First-principles data

1. Sc4Ni2RhGa (R-3m): r²SCAN calculated band gap E_g 0.00 eV
2. C15b LaMgNi4: r²SCAN calculated band gap E_g 0.00 eV; vs experiment: band gap = 0 eV (a metal, no gap)
3. InGa2N3 (Imm2, no. 44): SCAN0 calculated band gap E_g 2.75 eV
4. GaSbO4 (I4_1md, no. 109): DD-RSH-CAM with spin-orbit coupling calculated band gap E_g 4.20 eV
5. SbAs3Se6 (P2_1/m, no. 11): HSE06+D3 calculated band gap E_g 0.93 eV
6. ordered RbAl0.75Ga0.25Si0.5Ge0.5 (Imm2, no. 44): GW (G₀W₀@r²SCAN) calculated band gap E_g 0.40 eV
7. K4NpTa3O12 (Im-3m, no. 229): HSE calculated band gap E_g 2.90 eV
8. Sc2Ni3Pd3 (Pmmm, no. 47): r²SCAN calculated band gap E_g 0.00 eV
9. RbTl3Br8 (C2/m): HSE calculated band gap E_g 2.72 eV
10. SrNiSb2O6 (R3, no. 146), with the lattice vectors of SrPdSb2O6: HSE calculated band gap E_g 1.79 eV
11. Ba5P4 (Cmce, no. 64), (001)-plane biaxial strain: +1.5%: DD-r²SCANH calculated band gap E_g 1.78 eV
12. GdAlO3 (R-3c, no. 167): HSE calculated band gap E_g 6.57 eV; vs experiment: GdAlO3 (Pnma): optical gap = 7.08 eV (host exciton energy)